Formula  Space group  System  Theory  Remark  Result  experimental value
SrNpZrO6  P-31c  -  r²SCAN  -  distance to the next valence band of its spin 0.00 eV; distance to the valence top of the other spin 0.82 eV  -
RbRe3Cl10  C2/m  -  r²SCAN+rVV10  -  field gradient Vzz (Rb) 3.46 ×10²¹ V/m²; field gradient's asymmetry (Rb) 0.24; quadrupole coupling size (Rb) 11.2 MHz; highest NQR line (Rb) 5.65 MHz  -
MgGeN₂  Cm  -  r²SCAN  -  volume 12 Å³ per atom  -
Ti3In  I4/mmm  no spin  r²SCAN  -  calculated band gap 0.0 eV  -
Sm3Cu3Sb4  I-43d  -  r²SCAN  4f levels left out  gap slope with pressure -1.3 meV/GPa; calculated gap slope with log volume 0.11 eV; calculated least direct gap slope with log volume -0.70 eV; hydrostatic bulk modulus 80.7 GPa  -
BaAuAs  P63/mmc  holes  r²SCAN+SOC  The undoped crystal's own electrons and holes change the coefficient by 10 μV/K or more up to 10²⁰ per cm³ at 300 K, up to 10²⁰ at 600 K and up to 10²⁰ at 900 K, and the second set's often at heavier doping and lower temperature too. Those values, of which some even have their sign reversed, hang on the overlap, and on giving electrons and holes the same relaxation time. r2SCAN can close a real gap  Seebeck coefficient at 600 K (doping 1e+18 per cm³) -8 μV/K; Seebeck coefficient at 600 K (doping 1e+19 per cm³) -4 μV/K; Seebeck coefficient at 600 K (doping 1e+20 per cm³) 18 μV/K; Seebeck coefficient at 600 K (doping 1e+21 per cm³) 42 μV/K  -
GeSi₂As₃  C2/m  -  r²SCAN+rVV10  without LO-TO splitting  highest zone-center phonon 508 cm⁻¹  -
α-Fe₂O₃  -  -  B3LYP  -  isotropic shear modulus 85.3 GPa; isotropic Young's modulus 224 GPa; isotropic Poisson's ratio 0.316; elastic constant C11 348 GPa; elastic constant C12 162 GPa; elastic constant C13 128 GPa  shear modulus 93 GPa (trigonal, 293 K, polycrystal average from single-crystal data), Young's modulus 200 GPa (hematite, approximate), Poisson's ratio 0.311 (298 K), C11 355.9 GPa (single crystal, 298 K, ultrasonic)